DFT results

compound  space group  system  theory  remark  result  measured
tetragonal NbSnCrO₆  P4₂nm  -  r2SCAN  -  formation energy -2.40 eV/atom  -
monoclinic HfCeCa₂N₄  P2/m  -  HSE06  -  calculated least direct gap 1.82 eV; calculated band gap with spin-orbit coupling 1.74 eV; calculated least direct gap with spin-orbit coupling 1.79 eV  -
monoclinic ZnCd₅SeS₃Te₂  Cm  -3% biaxial strain in (010), no Poisson relaxation  HISS+SOC  -  calculated band gap 1.82 eV  -
hexagonal carbon  P6₃/mmc  -  r2SCAN+rVV10  -  electrons per atom (filled shells, C 2p) 2.9; band centre from the Fermi level (filled shells, C 2p) -7.13 eV  -
orthorhombic PtZnCuO₄  Imma  -  r2SCAN+U  -  energy above hull 0.0 meV/atom; density 8.30 g/cm³; formation energy with spin-orbit coupling -1.071 eV/atom  -
potassium bromide  -  migration of the Br vacancy, rock-salt, +1 charge state  r2SCAN  -  migration barrier (one hop, over the shortest distance, 4.67 Å) 0.68 eV  -
YRh2Ga2  Cmme  In substituting for Ga (4-fold site), 1 in 12  PET-OMAD-S (machine-learned potential)  -  substitution energy 0.69 eV  -
trigonal ordered W₀.₅Mo₀.₅Se₂  P3̄m1  evaluated at temperature T = 600 K  r2SCAN+rVV10  -  cubic forces at classical thermal displacements percent of harmonic 18; four phonon percent of heat carrying phonons scattering 4; tunnelling percent of conductivity 0.00  -
CuIn2BiSe2  I-4m2  -  MACE-MPA-0 (machine-learned potential)  -  elastic constant C44 21.69 GPa; Poisson's ratio (Hill average) 0.355; longitudinal speed of sound in a polycrystal 3.248 km/s; transverse speed of sound in a polycrystal 1.540 km/s; elastic Debye temperature 166.6 K  -
rhombohedral RuW₆C₇  R3m  -  r2SCAN  -  magnetic moment 0.00 μB/atom  -
monoclinic Y₂WO₁₀Te₂  C2/c  -  r2SCAN  -  electron density of states mass 9.9 m_e; effective density of conduction states at 300 K 7.8e+20 per cm³; distance to the next conduction band 0.00 eV; hole mass 2.2 m_e; hole density of states mass 4.3 m_e; effective density of valence states at 300 K 2.2e+20 per cm³  -
rhombohedral Zn₇Cu₂Y₃  R3̄m  -  r2SCAN  -  reflectance (450 nm) 32 %; reflectance (550 nm) 57 %; reflectance (633 nm) 70 %; reflectance (650 nm) 71 %  -
tetragonal Ru₂Ge₃  -  p-type carriers  r2SCAN with spin–orbit coupling  The undoped crystal's own electrons and holes change the coefficient by 10 μV/K or more up to 10¹⁸ per cm³ at 600 K and up to 10¹⁹ at 900 K, and the second set's often at heavier doping and lower temperature too. Those values hang on the gap, and on giving electrons and holes the same relaxation time. HSE06 gives these bands a gap of 0.78 eV  highest power factor over relaxation time (with a coefficient of at least 100 microvolt per K, 300 K) 2.7 ×10¹⁰ W/(m K² s); highest power factor over relaxation time (with a coefficient of at least 100 microvolt per K, 600 K) 7.0 ×10¹⁰ W/(m K² s); highest power factor over relaxation time (with a coefficient of at least 100 microvolt per K, 900 K) 13 ×10¹⁰ W/(m K² s)  -
tetragonal SnCd₄S₅  I4/mmm  at 1 gigapascals  PBEsol  -  lowest optical phonon at the zone centre (negative if imaginary) 40.61 cm⁻¹  -
tetragonal BeCdO₂  I4̄2d  -  r2SCAN  signs depend on the cell's orientation  Pockels coefficient (r63) 2.02 pm/V; Pockels coefficient (r41) 2.02 pm/V  -
monoclinic Bi₄I  C2/m  -  r2SCAN+rVV10  -  plasma frequency 2.08 eV; rms Fermi velocity 4.63 ×10⁵ m/s; resistivity times mean free path 57.0 ×10⁻¹⁶ Ω m²; lowest plasma frequency 1.36 eV; highest plasma frequency 2.42 eV; resistivity times mean free path along best axis 42.2 ×10⁻¹⁶ Ω m²  -
trigonal Zn₂Cu₄Zr₃  P3̄m1  -  r2SCAN  -  permittivity at 633 nm (ε1) -1.3; permittivity at 633 nm (ε2) 16  -
InTi4S8  R-3m  -  r2SCAN  -  interband ε2 (3 eV) 4.8; interband ε2 (5 eV) 8.9  -
orthorhombic TaCu₂KSe₄  Ama2  -  r2SCAN+rVV10  -  shear modulus 12 GPa; Young's modulus 32 GPa  -
triclinic AuKH₂Cl₈  P1̄  -  r2SCAN+rVV10  -  electron mass (at 8° from [011]) 5.2 m_e; electron mass (at 7° from [01−1]) 12 m_e; electron mass (at 10° from the normal to the bc plane) 31 m_e  -
monoclinic Sr₃AsP  P2₁/c  -  r2SCAN+rVV10  -  electron mass (along b) 0.34 m_e; electron mass (across that direction) 0.23 m_e  -
Cs3Re2SF10  I4/mmm  -  r2SCAN  -  nearest neighbours (Re–F) 1.94 Å; nearest neighbours (Re–S) 2.13 Å; nearest neighbours (Cs–F) 3.08 Å  -
orthorhombic Sn₅K₃Cl₃F₁₀  Cmcm  -  HSE06  -  calculated least direct gap 4.01 eV; calculated band gap with spin-orbit coupling 3.97 eV; calculated least direct gap with spin-orbit coupling 3.99 eV  -
monoclinic ordered Mg₀.₂₅Zn₀.₇₅O  Cm  (111̄) face, MgZnO₂-terminated, with Zn₂O₂ beneath, from the bulk band edges  HSE06  -  surface ionization energy 6.43 eV  -
orthorhombic Ge₂SiN₄  Imma  (001) plane strained biaxially by -0.75%  r2SCAN  without LO-TO splitting  highest zone-center phonon 914 cm-1  -
trigonal MgBr₂(0001)/rhombohedral Bi₂Se₃(0001) interface  -  -  r2SCAN+rVV10 with HSE06 band edges  -  valence offset (film less substrate) -1.96 eV; conduction offset (film less substrate) 3.28 eV  -
monoclinic Ti₅InS₈  C2/m  -  HSE06  -  calculated least direct gap 0.65 eV  -
rhombohedral Ti₂ZrAl₄O₁₂  R3̄  -  HSE06  -  calculated smallest direct gap 5.005 eV  -
orthorhombic MnNdRbTe₃  Cmcm  -  r2SCAN+rVV10  4f levels left out  energy above hull 2 meV/atom; density 5.17 g/cm³; net moment without 4f moments 0.00 μB per formula unit; formation energy with spin-orbit coupling -1.298 eV/atom  -
InGaSSe  Pmn21  -  r2SCAN  doubtful: it relaxed to a cell whose proportions differ from the given one's by over 8%  mean electronic relative permittivity 8.110; long-wavelength refractive index (mean over directions) 2.848  -
monoclinic Bi₃NaS₄  C2/m  -  r2SCAN+rVV10  -  spin polarisation of the current, negative for the minority spin 0.00 %; root-mean-square Fermi velocity 6.50 10⁵ m/s; lowest plasma frequency of any direction 2.52 eV; resistivity times mean free path 20.5 10⁻¹⁶ Ω m²; resistivity times mean free path, along the best axis 11.7 10⁻¹⁶ Ω m²; resistivity times mean free path, along the worst axis 43.1 10⁻¹⁶ Ω m²  -
rhombohedral magnesium aluminum oxide  R3m  -  r2SCAN  -  volume 9.4 Å³/atom  MgAl2O4 (Fd-3m): volume 9.45 Å³/atom (diffraction)